Ba₄P₂O (I4/mmm) by r²SCAN+rVV10 => bulk modulus 47 GPa
BaGeTeO6 (P312), Cr on Te's site by r²SCAN with HSE06 band edges => emission width at 300 K (electron capture at charge 0) 0.62 eV
Ba₂Pt₂GaSn₃ (Cm) by r2SCAN => elastic constant (C11) 72.4 GPa, elastic constant (C12) 37.9 GPa, elastic constant (C13) 33.9 GPa, elastic constant (C22) 114 GPa, elastic constant (C23) 66.6 GPa, elastic constant (C33) 94.0 GPa
C₁₃H₁₈BF₄NO₂ (P2₁) by r²SCAN+rVV10 => quadrupole coupling size (N) 0.725 MHz, highest NQR line (N) 0.653 MHz
BaTaVO₆ (P3) by r2SCAN => elastic constant (C11) 201 GPa, elastic constant (C12) 98.4 GPa, elastic constant (C13) 50.0 GPa, elastic constant (C33) 99.0 GPa, elastic constant (C44) 32.7 GPa, elastic constant (C14) -4.7 GPa
Fe₁₅Ir (Pm-3m) by PBEsol => phonon-limited resistivity at 300 K 15.0 μΩ cm
rutile titanium dioxide, small electron polaron by r2SCAN => trapping energy 0.10 eV, level below conduction band 0.72 eV, distortion energy 0.62 eV
L12 CrPt3 (Pm-3m), -0.75% biaxial strain in the (001) plane by r2SCAN => density of states within about 0.2 eV of the Fermi level 1.230 states/eV per atom, spin polarisation near the Fermi level 50.77 %, largest spin moment on one atom 3.158 μB, energy relative to the unstrained cell 1.632 meV/atom, mean in-plane stress, positive in tension -2.503 GPa; vs measured: unstrained CrPt3 (Pm-3m): ordered moment 2.88 μB (for Cr, polarized neutron diffraction)
Ti₃NbSe₈ (R-3m) by r²SCAN+rVV10 => field gradient Vzz (Ti) -2.85 ×10²¹ V/m², field gradient's asymmetry (Ti) 0.33, quadrupole coupling size (Ti) 17.0 MHz, highest NQR line (Ti) 3.61 MHz, field gradient Vzz (Nb) -5.60 ×10²¹ V/m², field gradient's asymmetry (Nb) 0.00
Cs₂KVI₆ (C2/m) by r²SCAN+U+rVV10 => effective density of valence states at 300 K 1.7e+20 per cm³, distance to the next valence band of its spin 0.04 eV, distance to the valence top of the other spin 0.00 eV
Bi₄Nb₂O₁₁ (P-1) by r2SCAN => electron Frohlich coupling 3.54, electron polaron binding 231 meV, hole Frohlich coupling 6.00, mean longitudinal polar phonon 64 meV
Ca2Bi2O2Se3 (C2/m) by r2SCAN => electron Frohlich coupling 1.43, electron polaron binding 38 meV, electron polaron mass 0.51 m_e, hole Frohlich coupling 1.36, hole polaron binding 36 meV, hole polaron mass 0.47 m_e
CB₄Cl₆O (R3m), at 3 GPa by r²SCAN+D3(BJ) => lowest optical phonon at the zone centre (negative if imaginary) 42.54 cm⁻¹
MoFeNiRh (I-4m2) by r2SCAN (remark: metallic, and in good metals electrons carry most of the heat) => bulk over shear modulus 2.23, longitudinal sound speed 6.11 km/s, transverse sound speed 3.24 km/s, mean sound speed 3.62 km/s, Debye temperature 459 K, minimum lattice thermal conductivity 1.3 W/(m K)
ordered In₀.₃₇₅Ga₀.₆₂₅P (Cm), neutral Ga self-interstitial (Gaᵢ), 48-atom cell, from the pure elements by PET-OMat-S (machine-learned potential) => defect formation energy 2.44 eV
Zr3Co2RhGa3 (P-62m) by r²SCAN+SOC => orbital moments (spins along a, Co) 0.046 μB
amorphous Si-Sc-O-N (cation ratio Si:Sc = 71:29, N/(N+O) = 0.11) by a learned potential => density 2.699 g/cm³, number density 73.832 atoms/nm³, mean coordination of the cations 4.427
Sr12Pd6In (Im-3) by r2SCAN => mean Bader charge (Sr) 1.14 e, mean Bader charge (Pd) -1.69 e, mean Bader charge (In) -2.50 e
KNb4O6 (P4/mmm) by r2SCAN (remark: metallic, and in good metals electrons carry most of the heat) => bulk over shear modulus 1.83, longitudinal sound speed 7.57 km/s, transverse sound speed 4.25 km/s, mean sound speed 4.73 km/s, Debye temperature 601 K, minimum lattice thermal conductivity 1.6 W/(m K)
Ti3NiIr2Zn2Al (Amm2) by r2SCAN => net moment 0.02 μB/atom
(11-20)-oriented ordered YTe₀.₅S₀.₅ surface (P6₃/mmc), 6.0 Å film by PBEsol => density of states within about 0.2 eV of the Fermi level 0.508 states/eV per atom
FeCo3 (Fm-3m) by r2SCAN => electrons per atom (filled shells, Fe 3d) 6.7, band centre from the Fermi level (filled shells, Fe 3d) -3.23 eV, electrons per atom (filled shells, Co 3d) 7.7, band centre from the Fermi level (filled shells, Co 3d) -3.21 eV
SrLa₂Mn₆Ge₆ (I4/mmm) by r2SCAN => density 6.29 g/cm³, energy above competing phases 4 meV/atom, cohesive energy 4.09 eV/atom, states at Fermi level 0.44 per eV per atom
(11-20)-oriented VCoSi surface (R-3m), 3.7 Å film by HISS (remark: doubtful: it includes the strain energy of another functional's geometry) => surface energy 2.22 J/m2